Calculated properties

Compound & Symmetry & Case & Method & Result & measured \\
\hline
manganese selenate (MnSeO4) & Cmcm & - & r2SCAN+U & C$_{V}$ at 50 K 21.0 J/(mol K); C$_{V}$ at 100 K 52.8 J/(mol K); C$_{V}$ at 200 K 90.6 J/(mol K); C$_{V}$ at 298 K 111.0 J/(mol K); C$_{V}$ at 600 K 136.2 J/(mol K); C$_{V}$ at 1000 K 144.0 J/(mol K) & - \\
Zr$_{3}$CoIr$_{2}$ZnAl$_{2}$ & Amm2 & - & r2SCAN meta-GGA & energy above the convex hull 63 meV per atom; cohesive energy of the solid 5.72 eV/atom; density of states at the Fermi level 0.57 per eV per atom; bare linear specific-heat coefficient γ$_{b}$ 12.15 mJ/(mol K²); density 9.26 g/cc; ΔE$_{f}$ with SOC -0.748 eV/atom & - \\
Co$_{2}$GaAl & Fm-3m & - & r2SCAN meta-GGA & energy above the convex hull 2 meV per atom; cohesive energy of the solid 4.33 eV/atom; density of states at the Fermi level 0.21 per eV per atom; bare linear specific-heat coefficient γ$_{b}$ 2.00 mJ/(mol K²); density 7.74 g/cc & - \\
K2Ba5F12 & R-3m & - & r2SCAN+rVV10, harmonic, at constant volume & C$_{v}$ (r2SCAN, harmonic, T = 298 K) 441 J/(mol K) & - \\
CaLa$_{2}$Zn$_{6}$ & P6/mmm & - & r2SCAN meta-GGA & energy above the convex hull 24 meV per atom; cohesive energy of the solid 2.44 eV/atom; density of states at the Fermi level 0.59 per eV per atom; bare linear specific-heat coefficient γ$_{b}$ 12.60 mJ/(mol K²); density 5.85 g/cc & - \\
Hf$_{3}$TiC$_{4}$ & Pm-3m & - & r2SCAN meta-GGA & energy above the convex hull 47 meV per atom; cohesive energy of the solid 7.79 eV/atom; density of states at the Fermi level 0.12 per eV per atom; bare linear specific-heat coefficient γ$_{b}$ 2.24 mJ/(mol K²); density 10.95 g/cc; ΔE$_{f}$ with SOC -1.015 eV/atom & - \\
Co$_{6}$Ni$_{2}$AgAl$_{6}$ & Fmmm & - & PBEsol+DMFT & γ$_{el}$ 80.67 mJ/(mol K²) & - \\
BaV(PO$_{4}$)$_{2}$ & C2/m & - & r2SCAN+U & C$_{V}$ at 50 K 35 J/(mol K); C$_{V}$ at 100 K 84 J/(mol K); C$_{V}$ at 200 K 155 J/(mol K); C$_{V}$ at 298 K 198 J/(mol K); C$_{V}$ at 600 K 260 J/(mol K); C$_{V}$ at 1000 K 283 J/(mol K) & - \\
HfSbSiSe$_{6}$ & C2/m & - & PET-MAD, harmonic, on a structure that the potential relaxed and DFT didn't & upper-to-lower edge frequency ratio of the lowest phonon band gap (machine-learning potential, 1 if no gap) 1.14; vibrational zero-point energy calculated with a machine learning force field 28.1 meV per atom; MLIP vibrational entropy S$_{vib}$ at 298 K 351.0 J/(mol K) & - \\
Mg$_{2}$Al$_{2}$Te$_{2}$S$_{3}$ & P-3m1 & - & r2SCAN+rVV10 & vibrational entropy S$_{vib}$ at T = 50 K 27.9 J/(mol K); vibrational entropy S$_{vib}$ at T = 100 K 86.4 J/(mol K); vibrational entropy S$_{vib}$ at T = 200 K 192.6 J/(mol K); vibrational entropy S$_{vib}$ at T = 298 K 270.0 J/(mol K); vibrational entropy S$_{vib}$ at T = 600 K 418.5 J/(mol K); vibrational entropy S$_{vib}$ at T = 1000 K 531.0 J/(mol K) & - \\
Rb$_{2}$HfBrCl$_{5}$ & I4mm & - & r2SCAN+rVV10 & vibrational entropy S$_{vib}$ at T = 50 K 83.7 J/(mol K); vibrational entropy S$_{vib}$ at T = 100 K 180.0 J/(mol K); vibrational entropy S$_{vib}$ at T = 200 K 309.6 J/(mol K); vibrational entropy S$_{vib}$ at T = 298 K 393.3 J/(mol K); vibrational entropy S$_{vib}$ at T = 600 K 546.3 J/(mol K); vibrational entropy S$_{vib}$ at T = 1000 K 660.6 J/(mol K) & - \\
Ca2Pb & Pnma & - & r2SCAN meta-GGA & C$_{V}$ at 50 K 34.8 J/(mol K); C$_{V}$ at 100 K 57.9 J/(mol K); C$_{V}$ at 200 K 69.9 J/(mol K); C$_{V}$ at 298 K 72.6 J/(mol K); C$_{V}$ at 600 K 74.1 J/(mol K); C$_{V}$ at 1000 K 74.7 J/(mol K) & - \\
BaMnSi & Cmcm & - & r2SCAN+rVV10 & energy above the convex hull 34 meV per atom; cohesive energy of the solid 3.90 eV/atom; density of states at the Fermi level 0.33 per eV per atom; bare linear specific-heat coefficient γ$_{b}$ 2.31 mJ/(mol K²); density 4.07 g/cc & - \\
Ag$_{5}$Au$_{4}$In & C2/m & - & r2SCAN meta-GGA & energy above the convex hull 13 meV per atom; cohesive energy of the solid 3.14 eV/atom; density of states at the Fermi level 0.25 per eV per atom; bare linear specific-heat coefficient γ$_{b}$ 5.8 mJ/(mol K²); density 13.48 g/cc; ΔE$_{f}$ with SOC -0.095 eV/atom & - \\
Sc$_{4}$Ru$_{3}$Rh & I4/mmm & - & r2SCAN meta-GGA & energy above the convex hull 0.0 meV per atom; cohesive energy of the solid 5.77 eV/atom; density of states at the Fermi level 0.54 per eV per atom; bare linear specific-heat coefficient γ$_{b}$ 10.16 mJ/(mol K²); density 7.45 g/cc & - \\
TiV$_{2}$C$_{2}$ & R-3m & double counting: fixed, bands: r2scan, kelvin: 600 & r2SCAN+DMFT at 600 K with a fixed double counting & DMFT magnetic-ion character of the band-edge states (lesser of the two edge values, 0 if there is no gap or a broad band defines it) 0.00 %; electronic heat capacity coefficient by DMFT 4.15 mJ/(mol K²) & - \\
MgTiCu$_{4}$ & P4/mmm & - & r2SCAN meta-GGA & energy above the convex hull 72 meV per atom; cohesive energy of the solid 3.72 eV/atom; density of states at the Fermi level 0.44 per eV per atom; bare linear specific-heat coefficient γ$_{b}$ 6.18 mJ/(mol K²); density 6.68 g/cc & - \\
NiB$_{4}$O$_{7}$ & Cmcm & - & r2SCAN+U & C$_{V}$ at 50 K 6 J/(mol K); C$_{V}$ at 100 K 30 J/(mol K); C$_{V}$ at 200 K 92 J/(mol K); C$_{V}$ at 298 K 148 J/(mol K); C$_{V}$ at 600 K 238 J/(mol K); C$_{V}$ at 1000 K 274 J/(mol K) & - \\
TiPd6Al & P4/mmm & - & r2SCAN meta-GGA & energy above the convex hull 0.0 meV per atom; cohesive energy of the solid 4.77 eV/atom; density of states at the Fermi level 0.40 per eV per atom; bare linear specific-heat coefficient γ$_{b}$ 7.60 mJ/(mol K²); density 10.12 g/cc & - \\
LiCu$_{2}$SbS$_{4}$ & I-42m & - & r2SCAN meta-GGA & vibrational entropy S$_{vib}$ at T = 50 K 30.4 J/(mol K); vibrational entropy S$_{vib}$ at T = 100 K 84.0 J/(mol K); vibrational entropy S$_{vib}$ at T = 200 K 177.6 J/(mol K); vibrational entropy S$_{vib}$ at T = 298 K 246.4 J/(mol K); vibrational entropy S$_{vib}$ at T = 600 K 378.4 J/(mol K); vibrational entropy S$_{vib}$ at T = 1000 K 478.4 J/(mol K) & - \\
HfZrTiNi$_{2}$Pd$_{2}$As$_{4}$ & Pm & - & r2SCAN meta-GGA & energy above the convex hull 25 meV per atom; cohesive energy of the solid 4.97 eV/atom; density of states at the Fermi level 0.15 per eV per atom; bare linear specific-heat coefficient γ$_{b}$ 3.8 mJ/(mol K²); density 8.60 g/cc; ΔE$_{f}$ with SOC -0.816 eV/atom & - \\
NiPt$_{4}$Cu$_{4}$ & I4/mmm & - & r2SCAN meta-GGA & energy above the convex hull 73 meV per atom; cohesive energy of the solid 4.87 eV/atom; density of states at the Fermi level 0.71 per eV per atom; bare linear specific-heat coefficient γ$_{b}$ 15.12 mJ/(mol K²); density 15.24 g/cc; ΔE$_{f}$ with SOC -0.091 eV/atom & - \\
CaTaN$_{2}$ & R-3m & - & r2SCAN meta-GGA & energy above the convex hull 16 meV per atom; cohesive energy of the solid 6.34 eV/atom; density of states at the Fermi level 0.31 per eV per atom; bare linear specific-heat coefficient γ$_{b}$ 2.88 mJ/(mol K²); density 8.61 g/cc; ΔE$_{f}$ with SOC -1.428 eV/atom & formation enthalpy = -643.7 kJ/mol (powder, high-temperature oxide melt drop solution calorimetry) \\
infinite-layer SrCuO2 & P4/mmm & - & PBEsol+DMFT & γ$_{el}$ 2.708 mJ/(mol K²) & - \\